Simulation summary

In experiments on CeCo2Si2 (I4/mmm), the band gap is 0 eV (a metal, no gap). According to r2SCAN, CeCo2Si2 [I4/mmm] (no spin) has a calculated band gap E_g of 0.00 eV.
According to HSEsol, Ba2SrHfTi2O9 [P3m1] has a calculated band gap E_g of 3.61 eV.
According to an optimally tuned hybrid with spin-orbit coupling, Li2ThN2 [P-3m1] has a calculated band gap E_g of 3.25 eV.
At the optB86b-vdW level, K4OBr2 [I4/mmm] shows a calculated band gap E_g of 0.94 eV.
At the LDA level, CoNiGe2 [P4/mmm] shows a calculated band gap E_g of 0.00 eV.
According to HSE06, Na3Cu3O2Te [R-3m] has a calculated band gap E_g of 0.93 eV.
Measurements on Mg2SiO4 (forsterite, Pnma) at ambient pressure find an optical gap of 7.5 eV (single crystal, onset of absorption, possibly excitonic, band gap may be higher, optical transmission). At the HSE06@PBE level, Mg2SiO4 [Fd-3m] (at 5 GPa) shows a calculated band gap E_g of 7.23 eV.
According to HSE06, LiCuHf2Se5 [Cmcm] has a calculated band gap E_g of 1.03 eV.
Experimentally, unstrained NaCl (NaCl structure, Fm-3m) has a band gap of 8.5 eV (approximate value). According to HSE06, rock-salt NaCl [Fm-3m] (-0.75% biaxial strain in the (001) plane) has a calculated band gap E_g of 6.66 eV.
At the r2SCAN+rVV10 level, Sr2CdAs2 [Cmc21] shows a calculated band gap E_g of 0.98 eV.
At the HSE06 level, CeMg2C2 [P-3m1] shows a calculated band gap E_g of 1.71 eV.
Experiment gives PbSe (Fm-3m) a band gap of 0.27 eV (powder, diffuse reflectance). At the revPBE level, rock-salt PbSe [Fm-3m] shows a calculated band gap E_g of 0.35 eV.